PBEsol run on MnFe2Ni [I4/mmm, no. 139] (remark: doubtful) finished: V/N = 11 Å^3/atom
PBEsol run on NaSr4Ta3O12 [Im-3m, no. 229] finished: V/N = 13 Å^3/atom
PBEsol run on InGaPSb [P2221, no. 17] finished: V/N = 27 Å^3/atom
PET-OMat-S (machine-learned potential) run on Na2KPS4 [I-42m] finished: V/N = 26 Å^3/atom
r2SCAN run on zeta-Ta4C3 [R-3m, no. 166] finished: V/N = 12 Å^3/atom
HSE06 run on Ag3Te6BrCl2 [P1, no. 1], under 1.5 GPa finished: V/N = 28 Å^3/atom
SOGGA run on IrPd3 [I4/mmm] finished: V/N = 14 Å^3/atom
r²SCAN+rVV10 run on GaAsHBr [Pmn21, no. 31] finished: V/N = 23 Å^3/atom
r²SCAN+rVV10 run on zinc-blende InP [F-43m, no. 216] finished: V/N = 25 Å^3/atom; vs experiment: volume = 25.03 Å³/atom (diffraction)
r2SCAN run on ScMg4Cu5 [P4/mmm, no. 123] finished: V/N = 16 Å^3/atom
r²SCAN+rVV10 run on Hg3Zn5Sn8P16 [C2, no. 5] finished: V/N = 23 Å^3/atom
r²SCAN+rVV10 run on NaPuTe2 [R-3m, no. 166] finished: V/N = 32 Å^3/atom
r2SCAN run on TaNbCr4 [F-43m] finished: V/N = 14 Å^3/atom
r2SCAN run on Zr6FeGa2 [P-62m, no. 189] finished: V/N = 20 Å^3/atom
PBEsol run on TaNbIr [Fmmm] finished: V/N = 17 Å^3/atom
EAM (force field) run on TaMo8 [I4/mmm, no. 139], under 3 GPa finished: V/N = 16 Å^3/atom